Calculated properties

Crystal, Symmetry, System, expt., Theory, Remark, Result
Sc3InO, Pm-3m, -, -, DFT (r2SCAN), -, atomic volume 17 Å³/atom
PuCoSn, P-62m, -, -, DFT (r2SCAN), -, Co–Sn nearest-neighbor distance 2.66 angstrom; Pu–Co nearest-neighbor distance 2.94 angstrom
BaCaAu2Ga2, P-3m1, -, -, DFT (r2SCAN), -, elastic stiffness C11 100 GPa; elastic stiffness C12 53.4 GPa; elastic stiffness C13 40.8 GPa; elastic stiffness C33 62.6 GPa; elastic stiffness C44 15.4 GPa; elastic stiffness C14 1.3 GPa
Hf6InBi, Pm-3, -, -, DFT (r2SCAN), -, net spin moment μS from a spin-orbit calculation 0.42 μB per formula unit
Ba4SrGa5Sn, P-6m2, -, -, DFT (r2SCAN), -, elastic stiffness C11 65.8 GPa; elastic stiffness C12 14.1 GPa; elastic stiffness C13 19.6 GPa; elastic stiffness C33 69.1 GPa; elastic stiffness C44 24.0 GPa
ThCr2Si2-type SrRh2As2, -, -, -, DFT (r2SCAN), -, atomic volume 20 Å³/atom
BeCdZn2S4, Amm2, -, -, vdW-DF2, -, electron band mass 0.18 m_0
YMg2Pt2, Cmc21, -, -, DFT (r2SCAN), -, ρ × λ (worst axis) 21.2 ×10⁻¹⁶ Ω m²
Ti3MnPd12, P4/mmm, -, -, DFT (r2SCAN), -, μ_Mn 4.24 Bohr magnetons
K3ZnNi2F9, P-3m1, -, -, r2SCAN+U shifted to the HSE06 gap, -, ordinary index no at 589 nm (E ⊥ c) 1.51; refractive index nc at 589 nm 1.52
TiO2(B), C2/m, +0.5% uniaxial strain along [010], unstrained TiO2 (P42/mnm): volume 10.41 Å³/atom (diffraction), GFN1-xTB (tight binding), -, atomic volume 11 Å³/atom
Sc2Al6AsP3, Amm2, -, -, PET-OMAD-S (machine-learned potential), doubtful: it relaxed to a cell whose proportions differ from the given one's by over 8%, B0 68 GPa
TaV2C, Cmcm, -, -, anisotropic Eliashberg theory in r2SCAN, -, Tc within anisotropic Migdal-Eliashberg theory at the r2SCAN level 0.0 K
Ba3Gd2O5Br2, I4/mmm, -, -, DFT (r2SCAN), -, magnitude of CQ(Br) 19.6 MHz; frequency of the uppermost Br NQR line 9.79 MHz
Zn2MoO4(TeO3), P21, -, -, DFT (r2SCAN), -, low-frequency dielectric constant 10
CaAl2Sb2O7, R32, -, -, DFT (r2SCAN), -, "per-atom electron population of the occupied O(2p) states 5.2; oxygen 2p band centre (filled states only, valence band top at zero) -2.68 eV"